Task: estimate the PBE0 result for a W-for-Hf substitution paired with an O vacancy in HfZrO4 (space group No. 7) (ordered alloy structure) (remark: some electrons of W_Hf–v_O(-3) may be the host's own).
Answer: triple acceptor level (−2/−3) above Ev 5.33 eV

In experiments on La2CrO6 (C2/c), the highest zone-centre phonon is 921 cm⁻¹ (powder, Raman).
Task: estimate the hybrid DFT (HSE06) result for La2CrO6 (space group No. 15) (remark: without LO-TO splitting).
Answer: highest optical phonon frequency at Γ 985 1/cm

Task: estimate the r²SCAN+U result for Cu2CoSeO6 (space group No. 15).
Answer: electric field gradient Vzz at Cu -12.3 ×10²¹ V/m², quadrupole asymmetry parameter for copper 0.14, Cu NQCC (absolute value) 65.6 MHz, highest-frequency Cu NQR line 32.9 MHz, electric field gradient Vzz at Co 10.3 ×10²¹ V/m² and quadrupole asymmetry parameter for cobalt 0.46

Task: estimate the DFT (r2SCAN) result for AuInSn (space group No. 62).
Answer: hyperbolic bandwidth 0.00 eV and average interband dielectric loss factor ε″ over the 800–2500 nm band 44

Task: estimate the r²SCAN+rVV10 with HSE06 band edges result for H in an interstitial position in AuCl (space group No. 141).
Answer: donor level (+1/0) above Ev 0.85 eV, donor level (+1/0) below Ec 1.30 eV, acceptor level (0/−1) above Ev 0.94 eV and acceptor level (0/−1) below Ec 1.21 eV

Q: What does r²SCAN+rVV10 give for C9H10NO9Tb (space group No. 2)?
A: The single-crystal elastic constant C44 is 18.8 GPa, the single-crystal elastic constant C55 is 11.2 GPa, the single-crystal elastic constant C66 is 18.7 GPa, the single-crystal elastic constant C14 is -2.5 GPa, the single-crystal elastic constant C15 is 4.1 GPa and the single-crystal elastic constant C16 is -3.3 GPa.

Task: estimate the DFT (r2SCAN) result for Ca2Pt4Sn3Bi (space group No. 115).
Answer: ΔEf -0.71 eV per atom

Q: What does DFT (r2SCAN) give for FeSe2 (space group No. 122)?
A: The modulus of elasticity in shear is 5 GPa and the Young's modulus is 13 GPa.

Task: estimate the r²SCAN + spin-orbit coupling result for electrons in InAlS2 (space group C2/c) (remark: The undoped crystal's own electrons and holes change the coefficient by 10 μV/K or more up to 10¹⁸ per cm³ at 900 K, and the second set's often at heavier doping and lower temperature too. Those values hang on the gap, and on giving electrons and holes the same relaxation time. r2SCAN usually makes a gap too narrow. HSE06 gives these bands a gap of 0.92 eV).
Answer: maximum power factor per unit relaxation time (PF/τ) at 300 K 3.2 ×10¹⁰ W/(m K² s), maximum power factor per unit relaxation time (PF/τ) at 600 K 10 ×10¹⁰ W/(m K² s) and maximum power factor per unit relaxation time (PF/τ) at 900 K 20 ×10¹⁰ W/(m K² s)

Q: What does DFT (r2SCAN) give for YZr4N6 (space group No. 63)?
A: The bulk modulus K is 217 GPa.

Q: What does r²SCAN+rVV10 give for Cs3Sm2DySe6 (space group C2/m)?
A: The a-axis hole mass mh,a is 0.56 m₀, the mh* along b is 0.57 m₀ and the effective mass of holes along c* is 3.8 m₀.

Q: What does r²SCAN+U+rVV10 give for Cu2V2O7 (space group C2)?
A: The modulus of elasticity in shear is 31 GPa and the Young's modulus is 72 GPa.

Task: estimate the DFT (r2SCAN) result for KHg2InS4 (space group No. 23).
Answer: ionisation energy of a hydrogen-like donor 74.1 meV, aB* of a hydrogen-like donor 11.6 Å and ε_static (point-charge screening) 8.6

Task: estimate the DFT (r2SCAN) result for La4IrSi (space group P21/m).
Answer: mean Bader basin volume V_Bader of La 27.8 Å³, mean Bader basin volume V_Bader of Ir 35.4 Å³ and mean Bader basin volume V_Bader of Si 36.2 Å³

Q: What does DFT (r2SCAN) give for LaMg8Ni4 (space group No. 139)?
A: The per-atom electron population of the occupied La(5d) states is 3.1, the DOS-weighted average of E − EF over occupied La 5d states is -1.67 eV, the per-atom electron population of the occupied La(4f) states is 0.1, the DOS-weighted average of E − EF over occupied La 4f states is -1.35 eV, the per-atom electron population of the occupied Ni(3d) states is 9.1 and the DOS-weighted average of E − EF over occupied Ni 3d states is -1.41 eV.

Task: estimate the DFT (r2SCAN) result for La2RuAu (space group No. 38).
Answer: Im ε_inter at ħω = 0.5 eV 28, Im ε_inter at ħω = 0.75 eV 34, Im ε_inter at ħω = 1 eV 44, Im ε_inter at ħω = 1.25 eV 35, Im ε_inter at ħω = 1.5 eV 26 and Im ε_inter at ħω = 2 eV 18